First-principles data

Q: What does GW (G0W0@PBE) give for rock-salt AgBr (#225) (pressurized to 6 GPa)?
A: The calculated smallest valence-to-conduction band gap at the same k-point is 4.245 eV.
In the lab, AgBr (phase not stated) at ambient pressure shows a smallest direct gap of 4.44 eV (4.2 K, exciton peak plus binding energy, optical absorption).

Task: estimate the DFT (PBEsol) result for NaLi3H4 (#221).
Answer: ΔHf -0.33 eV/atom

Task: estimate the DFT-LDA result for a sheet of BiAsSe2Te (two layers, parallel, Te over Bi).
Answer: bilayer binding energy 0.233 J m-2

Task: estimate the HSE06 hybrid DFT result for neutral Se on the Te site (Se_{Te}) (site 3 of 3) in a sheet of BiSb3Se3Te3 (periodic cell with 20 atoms) (remark: doubtful).
Answer: electron affinity χ 4.44 eV

Task: estimate the MACE-MPA-0 (machine-learned potential) result for TiVO4 (Pmc21).
Answer: volume 16.8 Å3/atom

Q: What does HSE06 hybrid DFT give for GaSe (R3m)?
A: The net magnetization is 0.00 μ_B/atom.

Q: What does PET-MAD-S 1.6 (machine-learned potential) give for NbW3 (#221)?
A: The lowest ω_opt(Γ) (< 0 if imaginary) is 118.6 cm-1.

Task: estimate the PET-OMAD-S (machine-learned potential) result for In4P3As (#160).
Answer: volume 26.1 Å3/atom

Q: What does r2SCAN meta-GGA give for CaCuBi (#194)?
A: The volume is 24.8 Å3/atom.

Task: estimate the r2SCAN meta-GGA result for CaNiGe (#62).
Answer: volumetric mass density 4.79 g/cc, cohesive energy 4.11 eV/atom and N(EF) 0.46 per eV per atom

Q: What does DFT (PBEsol) give for the (010) surface plane of GeSiO4 (#65) (6.1 Å thick layer)?
A: The surface ionization potential (IP) is 8.00 eV.

Task: estimate the DFT-LDA result for YGaN2 (#156) (remark: doubtful).
Answer: hole effective mass mh* harmonically averaged over directions 5.937 m_e

Task: estimate the r2SCAN+rVV10 result for Cs2Rb7Br9 (#38).
Answer: net magnetization 0.00 μ_B/atom

Task: estimate the r2SCAN+rVV10 result for Ti3Te (Pm-3n) (remark: the magnetic order is undecided).
Answer: largest site-resolved magnetic moment 0.31 μB, net magnetization 0.23 T, absolute spin polarisation at the Fermi level 25 % and magnetic energy difference ΔE = E_other − EFM (lowest-energy other order) 1 meV per magnetic atom

Task: estimate the r2SCAN meta-GGA result for CdGa2O4 (#62).
Answer: volumetric mass density 7.33 g/cc, E_hull (compound itself excluded from the hull) 38 meV/atom and cohesive energy 4.41 eV/atom
As measured, CdGa2O4 (spinel, Fd-3m) has a density of 6.62 g/cm³ (X-ray density).

Task: estimate the DFT (PBEsol) result for NbVMo (I4mm).
Answer: bulk elastic modulus 215 GPa
In experiments on NbVMo (alloy, Im-3m), the bulk modulus is 223.1 GPa (from elastic constants measured by in-situ neutron diffraction).

Q: What does PET-MAD, harmonic (on a structure that the potential relaxed and DFT didn't) give for IrSCl (#59)?
A: The lowest zone-center optical phonon frequency (MLIP, imaginary shown as negative) is 85 cm-1, the ω_max(Γ) (MLIP, no LO-TO splitting) is 406 cm-1, the lowest phonon frequency at cell-doubling wavevectors from a machine-learning potential (negative if imaginary) is 19 cm-1, the frequency of the most unstable phonon mode with a machine-learned interatomic potential (negative, or 0 if all modes are stable) is 0 cm-1, the maximum phonon frequency (machine-learning potential) is 442 cm-1 and the average phonon frequency from a machine-learning interatomic potential is 228 cm-1.

Q: What does r2SCAN meta-GGA give for Ru2Ti3 (I4/mmm)?
A: The ΔHf is -0.70 eV/atom.

Q: What does DFT (PBEsol) give for NbAs (#109) (pressurized to 10 GPa)?
A: The calculated band gap is 0.00 eV.
Measurements on NbAs (I41md) at ambient pressure find a band gap of 0 eV (a metal, no gap).

Task: estimate the r2SCAN meta-GGA result for CrNi3B5 (#63) (spin polarisation off).
Answer: volumetric mass density 6.73 g/cc, cohesive energy 5.63 eV/atom and N(EF) 0.37 per eV per atom

Task: estimate the r2SCAN, of the electrons alone, at long wavelengths result for KBiO2 (Cm).
Answer: index of refraction 2.136 and birefringence δ 0.472

Task: estimate the r2SCAN meta-GGA result for AuCu3-type YbIn3.
Answer: minimum over directions of the r2SCAN phonon-limited resistivity ρ at room temperature 9.91 micro-ohm cm, ratio of the largest to the smallest principal resistivity calculated with r2SCAN 1, phonon-limited resistivity at 77 K from the Ziman formula (r2SCAN) 2.10 micro-ohm cm, phonon-limited temperature coefficient of resistivity α (r2SCAN, 300 K) 0.34 % per K, Drude relaxation time at room temperature (r2SCAN) 17.5 fs and unscreened plasma frequency ωp from the r²SCAN functional 5.31 eV

Q: What does r2SCAN meta-GGA give for YPt2Ga (#63)?
A: The E_hull (compound itself excluded from the hull) is 23 meV/atom and the N(EF) is 0.43 per eV per atom.

Task: estimate the r2SCAN, for the best-conducting or the mean polarisation result for Nb5N7 (#12).
Answer: ħω_p of the lowest plasmon (most conductive polarisation or polarisation average) 14.98 eV